Simulation summary

compound & symmetry & system & method & result & experiment \\
\hline
tetragonal V$_2$Pd$_3$ & I4/mmm & - & r2SCAN & a-axis lattice constant 2.694 angstrom; c-axis length 19.40 angstrom & - \\
monoclinic Hg$_3$S$_2$Se & Cc & - & r2SCAN & a-axis lattice constant 7.373 angstrom; b-axis lattice constant 12.78 angstrom; c-axis length 7.369 angstrom; crystallographic density D$_x$ 7.553 g/cm^3; mean nearest-neighbor separation 2.586 angstrom; lattice parameter β (conventional cell) 109.4 deg & - \\
hexagonal Cu$_3$Sn & P6$_3$/mmc & - & r2SCAN & a-axis lattice constant 5.543 angstrom; c-axis length 4.241 angstrom; crystallographic density D$_x$ 9.104 g/cm^3; mean nearest-neighbor separation 2.612 angstrom; minimum distance from Cu to its nearest neighbors 2.574 angstrom; longest center-to-vertex distance in the Cu coordination polyhedron 2.969 angstrom & Cu3Sn (phase not stated): density = 8.9 g/cm³ (298 K) \\
perovskite CaSnO$_3$ & - & - & PBE0 & a-axis lattice constant 5.672 angstrom; b-axis lattice constant 7.887 angstrom; c-axis length 5.509 angstrom & a = 3.93 Å (perovskite, cubic or pseudocubic cell, on the paper's own axes) \\
laurite (RuS$_2$) & - & - & PBEsol & a-axis lattice constant 5.582 angstrom & a = 5.6 Å (pyrite, 298 K, X-ray diffraction) \\
tetragonal ordered YSc$_{0.5}$In$_{0.5}$N$_2$ & P4/mmm & (001) biaxial strain, ε = -1% & r2SCAN & a-axis lattice constant 4.720 angstrom; c-axis length 4.774 angstrom; crystallographic density D$_x$ 6.144 g/cm^3; mean nearest-neighbor separation 2.360 angstrom; minimum distance from Y to its nearest neighbors 2.360 angstrom; longest center-to-vertex distance in the Y coordination polyhedron 2.387 angstrom & - \\
FeB-type HfSi & - & - & r2SCAN+D3 & a-axis lattice constant 6.834 angstrom; b-axis lattice constant 3.754 angstrom; c-axis length 5.205 angstrom & a = 6.889, b = 3.772, c = 5.223 Å (diffraction, on the paper's own axes) \\
tetragonal NiTa$_2$O$_6$ & P4$_2$/mnm & - & vdW-DF-cx & a-axis lattice constant 4.733 angstrom; c-axis length 9.041 angstrom & a = 4.722, c = 9.15 Å (tri-rutile, powder, diffraction) \\
hcp Er & - & - & BEEF-vdW & a-axis lattice constant 3.574 angstrom; c-axis length 5.558 angstrom & a = 3.56, c = 5.596 Å (hcp, 293 K, X-ray diffraction) \\
monoclinic PdCu$_5$Zn$_6$ & C2/m & - & PBEsol & a-axis lattice constant 3.816 angstrom; b-axis lattice constant 11.44 angstrom; c-axis length 6.921 angstrom & - \\
CdZn3Se3Te & Pmm2 & - & HSE06 & a-axis lattice constant 4.183 angstrom; b-axis lattice constant 4.184 angstrom; c-axis length 11.88 angstrom; crystallographic density D$_x$ 5.377 g/cm^3; mean nearest-neighbor separation 2.531 angstrom & - \\
B2 HfRu & Pm$\bar{3}$m & - & HSE06 & a-axis lattice constant 3.230 angstrom & a = 3.225 Å (diffraction) \\